Calculated properties

At the GGA-PBE level, BaNi2P4 (space group I4/mmm) shows a magnetization M of 0.00 μB per atom. According to r²SCAN, CdNa₂S₂ (space group P4̄m2) has a D_calc of 3.41 g/cm^3 and an energy of cohesion of 2.90 eV per atom. According to SevenNet-0+D3(BJ) (machine-learned potential), Hf₃S₄Se₂ (space group P3̄m1) has a minimum optical phonon frequency ω_min at the Γ point (imaginary modes negative) of 22.03 cm-1. At the GGA-PBEsol level, Al₃Pt₂ (space group P3̄m1) (ε_[0001] = +1%, uniaxial) shows a basal-plane resistivity due to electron-phonon scattering at 300 K of 5.368 micro-ohm cm, a c-axis resistivity due to electron-phonon scattering at 300 K of 9.608 micro-ohm cm, an electron-phonon mass enhancement parameter λ of 0.170 and a conduction-electron mean free path at 300 K of 29.21 nm. At the r²SCAN level, PdIr₂Li₃ (space group P6̄m2) shows a formation energy per atom of -0.30 eV per atom. According to r²SCAN, KNbB2O6 (space group Pmn21) has a V/N of 13.6 Å³ per atom. At the PBEsol+DMFT at 600 K with a fixed double counting, paramagnetic level, FeNbI6 (space group P-31m) (double counting: fixed, kelvin: 600) shows a calculated paramagnetic-phase band gap from dynamical mean-field theory of 0.0 eV, a largest long-lived local moment along one axis in paramagnetic DMFT of 3.3 μB and a largest single-axis instantaneous local moment from dynamical mean-field theory of 3.40 μB. At the r2SCAN+rVV10 level, ScTlSe₂ (space group P3̄m1) shows an energy above the convex hull of competing phases of 26 meV/atom. At the r2SCAN with independent particles and r2SCAN's gap, where absorption reaches 1 per μm level, Ba2RuH6 (space group Fm-3m) (remark: by direct transitions alone, 0.43 eV above the indirect gap) shows an E(α = 1 μm⁻¹) of 2.58 eV. According to HSE06, on the structure from r2SCAN+rVV10, of the electrons alone, at long wavelengths, rhombohedral GeTe has a n (HSE06) of 5.645 and a HSE06 birefringence of 0.646. Measurements on it find a refractive index of 6. According to r2SCAN+U, Ni₃K₂F₉ (space group P3̄m1) has a largest site-resolved magnetic moment of 1.60 μB, a volume magnetization μ_0M of 0.32 T, a Fermi-level spin polarization magnitude of 100 % and an E(lowest non-FM order) − E(FM) of 37.2 meV per magnetic atom. According to r2SCAN+U+rVV10 fit to orders, TiMnLiI₆ (space group P312) (transition: Néel) has a θ_CW (fit to energies of magnetic configurations) of 5 K. At the DFT-LDA level, TaSn4S10 (space group P-3m1) (-1.6% uniaxial strain along [1-100]) shows a calculated E_g of 0.00 eV. At the HSE level, TaK₃O₄ (space group C2/m) shows a calculated E_g of 5.57 eV. According to r2SCAN+rVV10, SnCs₃F₅ (space group Cmc2₁) has a magnetization M of 0.00 μB per atom. At the TPSS level, moganite (SiO2) (space group C2/c) (remark: doubtful: it includes the strain energy of another functional's geometry) shows a formation energy per atom of -2.87 eV per atom. Measurements on SiO2 (quartz α) find a formation enthalpy of -910.9 kJ/mol. According to PBEsol+D3, Zn₂CdTe₃ (space group P3m1) (ε = +2% along [11̄00], all other strain components zero) has an effective mass of electrons of 0.06 m0. According to GGA-PBEsol, Mg₂BaSb₂ (space group P3̄m1) (under biaxial strain of +0.8% in the (0001) plane) has a lattice constant a of 4.800 Å, a lattice parameter c of 8.015 Å, a D_calc of 4.459 g/cm^3, a ⟨d_NN⟩ of 3.016 Å, a min. Sb–1NN distance of 2.897 Å and a maximum distance from Sb to its first-shell neighbors of 2.908 Å. Experiment gives unstrained Mg2BaSb2 (Al2CaSi2 type, P-3m1) a density of 4.47 g/cm³ (X-ray density). Experiment gives unstrained Mg2BaSb2 (P-3m1) a = 4.768, c = 8.129 Å (polycrystal, powder X-ray diffraction). According to HSEsol, Cs2PdBr4 (space group P4/mmm) has a calculated minimum vertical gap between the valence and conduction bands of 2.91 eV, a D_calc of 3.99 g/cm^3 and an energy above the convex hull of competing phases of -40 meV/atom. At the rSCAN level, Pb₃Al (space group Pm3̄m) (remark: doubtful: the cell and its end members may not have kept one structure) shows a mixing enthalpy (reference states: Pb and Al, both in space group Fm3̄m) of 215.9 meV/atom. At the PET-MAD-S 1.6 (machine-learned potential) level, zinc-blende BN (under biaxial strain of -3% in the (110) plane) shows a V/N of 5.5 Å³ per atom. As measured, unstrained BN (F-43m) has a volume of 5.91 Å³/atom (diffraction). According to r2SCAN+rVV10, CsK2OI (space group Cmcm) has a magnetization M of 0.00 μB per atom. At the r²SCAN level, CoUAs₂ (space group P4/nmm) (remark: the magnetic order is undecided) shows a largest site-resolved magnetic moment of 2.00 μB, a volume magnetization μ_0M of 0.09 T, a Fermi-level spin polarization magnitude of 49 % and an E(lowest non-FM order) − E(FM) of -122 meV per magnetic atom. Experiment gives it a net moment of 0.45 μB/atom (roughly). According to r2SCAN, of the electrons alone, at long wavelengths, Bi₃LaS₆ (space group Pmn2₁) has a birefringence of 0.366 and an index of refraction (n) of 3.254. According to r²SCAN, B2 RuZr (under biaxial strain of -3% in the (001) plane) (remark: doubtful) has an average band velocity magnitude at E_F of 6.561 10⁵ m/s. At the r2SCAN+rVV10 level, Cs₅S₂Cl (space group I4/mcm) shows a D_calc of 4.12 g/cm^3, an energy above the convex hull of competing phases of 47 meV/atom and an energy of cohesion of 2.92 eV per atom. At the r²SCAN level, Ni₂CsP₂ (space group I4/mmm) shows a V/N of 21.0 Å³ per atom. At the r2SCAN+U level, PdCrF6 (space group P-1) shows an energy above the convex hull of competing phases of 42 meV/atom. At the r²SCAN level, Pb₅Pd₃Ba (space group P6/mmm) shows a V/N of 27.2 Å³ per atom. At the r2SCAN+rVV10 level, TiS3 (space group P21/m) shows a magnetization M of 0.00 μB per atom. At the r²SCAN level, TcOsO₄ (space group P2₁) shows a largest site-resolved magnetic moment of 0.91 μB and a volume magnetization μ_0M of 0.00 T. At the r²SCAN level, VTl₃O₄ (space group Ama2) shows a formation energy per atom of -1.66 eV per atom.